Calculated properties

formula, symmetry, case, measured, theory, volume [Å³/atom]
CoCl2 (cobalt chloride), "I-43m, #217", -, CoCl2 (R-3m): volume = 21.09 Å³/atom (diffraction), r²SCAN+U+rVV10, 32
Al2Mo3N6 (aluminum molybdenum nitride), "P63/mcm, #193", -, -, r²SCAN+rVV10, 10
BaLa5AlO2Te, P4/mmm, -, -, r²SCAN+rVV10, 26
MnCo7, Fm-3m, at 9 GPa, -, MEAM (force field), 11